According to PBEsol, sinoite (disilicon dinitride oxide) (at 6 GPa) has a lattice parameter a of 8.800 Å, a cell parameter along the b axis of 5.392 Å, a c-axis lattice parameter of 4.791 Å, a theoretical density of 2.927 g/cm^3, a mean nearest-neighbour distance of 1.662 Å and a smallest first-neighbour distance of oxygen of 1.627 Å. Measurements on Si2N2O (Cmc21) find a = 8.871, b = 5.491, c = 4.85 Å (diffraction, on the paper's own axes). Measurements on Si2N2O (sinoite, Cmc21) at ambient pressure find a density of 2.84 g/cm³ (calculated density).
According to r2SCAN, bcc elemental tantalum (at 4.5 GPa) has a room-temperature resistivity of 13.1 uOhm cm. In the lab, Ta (bcc, Im-3m) at ambient pressure shows a resistivity of 12.4 μΩ cm (293 K).
At the r2SCAN level, ordered CaMg1.5Zn0.5N2 (#164) shows a total magnetic moment per atom of 0.00 μB per atom.
At the r²SCANh level, Cu8B24S13 (#1) shows a calculated direct gap Eg^dir of 1.07 eV, a theoretical density of 3.53 g/cm^3 and a decomposition energy (negative if stable) of 45 meV per atom.